Simulation summary

Formula & Symmetry & Case & Theory & Remark & Result & experiment \\
\hline
AuLa$_3$Ru & Pnma, no. 62 & - & r2SCAN & - & field gradient Vzz (Ru) -8.66 ×10²¹ V/m²; field gradient's asymmetry (Ru) 0.69; quadrupole coupling size (Ru) 96.3 MHz; highest NQR line (Ru) 26.8 MHz & - \\
amorphous Hf50Si50 oxynitride with 50% N & - & - & r2SCAN+rVV10 & a learned potential made the glass & harmonic heat capacity (100 K) 0.126 J/(g K); harmonic heat capacity (150 K) 0.193 J/(g K); harmonic heat capacity (200 K) 0.250 J/(g K); harmonic heat capacity (250 K) 0.297 J/(g K); harmonic heat capacity (300 K) 0.335 J/(g K); harmonic heat capacity (400 K) 0.389 J/(g K) & - \\
AgCa$_2$F$_6$ & P-1, no. 2 & - & r2SCAN & - & bulk modulus 71 GPa & - \\
Ag2W2O7 & Fd-3m & - & HSE06 & - & volume 12.5 Å³ per atom & Ag2W2O7 (P-1): volume = 13.88 Å³/atom (diffraction) \\
CaAu4ZnAl2 & R-3m & - & r2SCAN & - & absorption of a small sphere in water (400 to 700 nm) 18 μm²/μm³; absorption of a small sphere in water (700 to 1350 nm) 2.6 μm²/μm³ & - \\
NaBH4 & P42/nmc & interstitial H & r2SCAN with HSE06 band edges & - & zero phonon line (hole capture at charge -1) 4.02 eV; relaxation energy (hole capture at charge -1) 1.94 eV; emission peak if radiative (hole capture at charge -1) 2.08 eV; emission width at 300 K (hole capture at charge -1) 0.87 eV & - \\
KRuBr5 & P-1 & 99Ru Mössbauer spectrum & r2SCAN+rVV10 & - & mean isomer shift against Ru metal -0.50 mm/s & - \\
Sr2Pd5Ga4 & Fmmm & - & r2SCAN & - & electrons per atom (filled shells, Pd 4d) 9.4; band centre from the Fermi level (filled shells, Pd 4d) -3.41 eV; electrons per atom (filled shells, Ga 4s) 1.3; band centre from the Fermi level (filled shells, Ga 4s) -6.62 eV; electrons per atom (filled shells, Ga 4p) 2.3; band centre from the Fermi level (filled shells, Ga 4p) -2.93 eV & - \\
AgAlF$_6$Rb & C2, no. 5 & - & r2SCAN & - & volume 17.0 Å³ per atom & - \\
IrNi$_3$ & C2/m, no. 12 & - & r2SCAN & - & mean Bader charge (Ni) 0.15 e; mean Bader charge (Ir) -0.46 e & - \\
O$_3$SrZr & Imma, no. 74 & - & r2SCAN & - & nearest neighbours (Zr–O) 2.10 Å; nearest neighbours (Sr–O) 2.50 Å & - \\
AgC$_2$KN$_2$ & C2/m, no. 12 & - & GAM & - & volume 24.7 Å³ per atom & AgC2KN2 (P-31c): volume = 23.02 Å³/atom (diffraction) \\